Simulation summary

According to r2SCAN+rVV10 with HSE06 band edges, P63/mmc Ti2GaN(10-11) on F-43m BAs(110) (remark: this method failed a lab check: a barrier's change between two metals on one substrate) has an n-type Schottky barrier height of 1.27 eV and a p-type Schottky barrier height of 0.48 eV. Experimentally, Lu2Ir2O7 (Fd-3m) has a bulk modulus of 210.4 GPa (pyrochlore, powder, 300 K, high-pressure synchrotron XRD). At the DFT-r2SCAN level, pyrochlore iridate Lu<sub>2</sub>Ir<sub>2</sub>O<sub>7</sub> shows a bulk modulus B<sub>0</sub> of 226 GPa. According to DFT-r2SCAN, Ti3Ir2Au3 in P-62m has a mean Bader atomic volume of titanium of 9.4 Å^3, a mean Bader atomic volume of iridium of 20.3 Å^3 and a mean Bader atomic volume of gold of 20.6 Å^3. At the r2SCAN+rVV10 level, KHgSbSe<sub>3</sub> in P2<sub>1</sub>/m, no. 11 shows a number of electrons in occupied 5p states per Sb atom of 2.4, a number of electrons in occupied 4p states per Se atom of 4.8 and an occupied Se 4p band centre relative to the VBM of -1.93 eV. At the r2SCAN with HSE06 band edges level, F incorporated on the S sublattice in Cu<sub>2</sub>CdSnSe<sub>3</sub>S in Cm, no. 8 (at the chemical potential limit most favorable to the defect) shows a formation energy with the Fermi level at midgap of 0.98 eV. According to DFT-r2SCAN, Hf<sub>2</sub>Co<sub>2</sub>Ir<sub>2</sub>InGa in P-4m2, no. 115 has a ΔE<sub>f</sub> of -0.63 eV/atom. According to DFT-r2SCAN, Ca5AuSi2 in I4/mcm has a shear elastic modulus of 25.2 GPa, a modulus of elasticity of 63.2 GPa, a ν of 0.25, a density of 3.45 g/cm³, a bulk modulus under hydrostatic loading of 42.2 GPa and a universal elastic anisotropy (A<sub>U</sub>) of 0.48. According to r2SCAN+rVV10, Ba<sub>2</sub>Zr<sub>3</sub>S<sub>8</sub> in C2/m, no. 12 has a Ba-site V<sub>zz</sub> of -10.5 ×10²¹ V/m², an asymmetry parameter of the electric field gradient at Ba of 0.13, an abs(C<sub>Q</sub>) for Ba of 60.1 MHz and a highest ν<sub>NQR</sub>(Ba) of 30.1 MHz. At the DFT-r2SCAN level, Ca<sub>3</sub>Ni<sub>2</sub>Ge<sub>8</sub> in Cmmm, no. 65 shows a free-carrier plasma frequency of 4.07 eV, a √⟨v_F²⟩ of 6.39 ×10⁵ m/s, a product of resistivity and mean free path of 20.8 ×10⁻¹⁶ Ω m², a plasma frequency along the direction where it is lowest of 2.14 eV, a ħω_p (max) of 5.19 eV and a resistivity × MFP along the best axis of 13.9 ×10⁻¹⁶ Ω m². According to DFT-r2SCAN, Sc<sub>3</sub>Pd<sub>2</sub>Ga<sub>3</sub> in P-62m, no. 189 has a 400–700 nm absorption cross section per volume of a sphere in water in the small-particle limit of 18 μm²/μm³ and a 700–1350 nm absorption cross section per volume of a sphere in water in the small-particle limit of 4.5 μm²/μm³. At the DFT-r2SCAN level, K<sub>2</sub>UHfN<sub>4</sub> in P2/m, no. 10 shows a mean Bader atomic volume of potassium of 18.5 Å^3, a mean Bader atomic volume of uranium of 15.4 Å^3, a mean Bader atomic volume of hafnium of 11.4 Å^3 and a mean Bader atomic volume of nitrogen of 15.7 Å^3. At the DFT-HSE06 level, ThCr2Si2-type TlCo<sub>2</sub>S<sub>2</sub> shows a calculated energy band gap of 0.00 eV. According to DFT-r2SCAN, Zn<sub>2</sub>GaO<sub>2</sub>N in P6<sub>3</sub>mc, no. 186 has a ΔE<sub>f</sub> of -1.31 eV/atom. According to DFT-r2SCAN, Y<sub>4</sub>Ir<sub>2</sub>In<sub>5</sub> in P2/m, no. 10 has an elastic stiffness C11 of 127 GPa, an elastic stiffness C12 of 47.2 GPa, an elastic stiffness C13 of 48.5 GPa, an elastic stiffness C22 of 86.2 GPa, an elastic stiffness C23 of 60.1 GPa and an elastic stiffness C33 of 119 GPa. According to DFT-r2SCAN, BaLa<sub>5</sub>Zn<sub>4</sub> in P4/mmm, no. 123 has a Ba-site V<sub>zz</sub> of -7.67 ×10²¹ V/m², an asymmetry parameter of the electric field gradient at Ba of 0.00, an abs(C<sub>Q</sub>) for Ba of 43.8 MHz and a highest ν<sub>NQR</sub>(Ba) of 21.9 MHz. At the DFT-r2SCAN level, Y2Cu2Ga in C2/c shows a mean Bader atomic volume of yttrium of 16.7 Å^3, a mean Bader atomic volume of copper of 20.2 Å^3 and a mean Bader atomic volume of gallium of 23.8 Å^3.